We ran r2SCAN+rVV10 on KSnAs in P63mc and found that its conduction-band density-of-states effective mass is 0.12 m₀, its NC (300 K) is 1e+18 per cm³, its splitting between the lowest and second-lowest conduction bands is 0.57 eV, its mh* is 0.41 m₀, its mdh* is 1.2 m₀ and its Nv at 300 K is 3.5e+19 per cm³. We ran TM on SnGeO₃ in Cmcm, orthorhombic and found that its harmonic mean of the directional hole effective masses is 0.669 m₀. When Ta (110) grown on BaAu₂O₄ (112) is calculated with r2SCAN+rVV10 (remark: this method failed a lab check: work of separation), the W_sep is 7.10 J/m². When Ta₂NbSi in Ama2, orthorhombic (+1% biaxial strain in the (010) plane) is calculated with PBEsol, the computed bandgap energy is 0.00 eV. When amorphous Ge29Si9Te62 is calculated with r2SCAN+D3 (remark: a learned potential made the glass), the computed Eg (without band tails) is 0.972 eV. When ZnCN₂ in R3̄m, rhombohedral is calculated with PBEsol, the lowest zone-centre optic mode frequency (negative when imaginary) is 178.6 cm^-1, the direction-averaged optical dielectric constant is 4.975, the mean phonon thermal conductivity κph at a temperature of 300 K is 5.017 W/(m·K), the average lattice thermal conductivity of the isotopically pure crystal at 300 K is 5.050 W/(m·K), the direction-averaged n(0) is 2.230 and the birefringence n∥ − n⊥ relative to the optic axis is 0.863. In experiments on KHF2 (I4/mcm), the volume is 13.68 Å³/atom (diffraction). We ran PBEsol on KHF₂ in R3̄m, rhombohedral and found that its V/N is 17.0 Å³ per atom. We ran r2SCAN on La2PdCuAs2O2 in P-4m2 and found that its shear modulus is 38.4 GPa, its elastic modulus is 101 GPa, its Poisson's ratio (μ) is 0.31, its crystal density is 7.12 g/cm3, its B is 85.3 GPa and its universal anisotropy index A^U is 0.52. We ran PET-OMAD-S (machine-learned potential) on B₃As₂N in Cmc2₁, orthorhombic and found that its modulus of rigidity (Hill average) is 162.2 GPa, its aggregate Young's modulus Y (VRH) is 376.1 GPa, its Γ-point frequency of the computational cell's topmost phonon branch is 928.9 cm^-1, its BN–BAs mixing energy (P63mc endmembers as reference) is 304.2 meV/atom, its Hill-averaged Poisson ratio is 0.160 and its longitudinal wave speed cL in a polycrystal is 8.819 km s⁻¹. When Ga₄Al₂O₉ in P3̄c1, trigonal is calculated with r2SCAN, the me* (∥ ab) is 0.31 m₀ and the electron effective mass along c is 0.33 m₀. We ran r2SCAN on LiBa₂Pb₆ in Fm3̄m, cubic and found that its ħω_p is 2.96 eV, its root-mean-square Fermi velocity is 6.06 ×10⁵ m/s and its product of electrical resistivity ρ and carrier mean free path λ is 35.8 ×10⁻¹⁶ Ω m². When NaSrAlF₆ in P312, trigonal is calculated with r2SCAN, the lowest zone-centre optic mode frequency (negative when imaginary) is 41.98 cm^-1. When rock-salt TiC in Fm-3m (+1.5% uniaxial strain along [001], other dimensions held) is calculated with GFN1-xTB (tight binding) (remark: without LO-TO splitting), the highest optical phonon frequency at Γ is 378 cm^-1. When the (0 0 1) RuCo₂Ni₂ surface in C2/m, monoclinic (10.6 Å film) is calculated with HSE06, the vacuum work function is 3.96 eV. When Y₂RhGa in P4/mmm, tetragonal is calculated with r2SCAN (remark: metallic, and in good metals electrons carry most of the heat), the B/G ratio is 2.54, the longitudinal elastic wave velocity (vl) is 4.43 km s⁻¹, the speed of sound (transverse waves) is 2.25 km s⁻¹, the average sound speed v_avg is 2.52 km s⁻¹, the Debye temperature is 271 K and the glass limit of κ_lat is 0.64 W/(m·K). When AgTaN₂ in I4̄2d, tetragonal is calculated with PBEsol, the εs is 14.0. We ran r2SCAN+rVV10 on Sb (0001) grown on cubic ZnS (110) and found that its shortest film–substrate distance is 2.90 Å and its dipole potential step across the interface is -0.55 eV. We ran r2SCAN and r2SCAN+rVV10 on In₃AsP₂ in Cc, monoclinic (remark: signs depend on the cell's orientation) and found that its r51 Pockels coefficient is -1.58 pm/V, its r13 Pockels coefficient is -1.57 pm/V, its r31 Pockels coefficient is 0.02 pm/V and its r53 Pockels coefficient is 0.01 pm/V. We ran r2SCAN on Sr₄PtTi₃O₁₂ in P4/m, tetragonal and found that its energy spacing of the two uppermost valence bands is 0.31 eV. When La₇Pd₂Ag₂ in Imm2, orthorhombic is calculated with r2SCAN, the mean Bader atomic volume of lanthanum is 29.3 Å3, the mean Bader atomic volume of palladium is 32.6 Å3 and the mean Bader atomic volume of silver is 35.0 Å3. We ran r2SCAN on ordered In₀.₂Sc₀.₂Al₀.₆N in R3m, rhombohedral (+2.4% uniaxial strain along [0001]) and found that its lowest zone-centre optic mode frequency (negative when imaginary) is 73.41 cm^-1, its direction-averaged optical dielectric constant is 5.315 and its direction-averaged n(0) is 2.305. We ran TM on ordered Sn₀.₂₅Ge₀.₁₂₅Si₀.₆₂₅ in R3m, rhombohedral (remark: doubtful: it includes the strain energy of another functional's geometry) and found that its formation enthalpy is 0.13 eV atom⁻¹. When Na3MoH8 in I-42m is calculated with r2SCAN, the net magnetization is 0.00 Bohr magnetons per atom. When Ta3W3Mo2 in Immm is calculated with PET-OMat-S (machine-learned potential), the V/N is 16.8 Å³ per atom.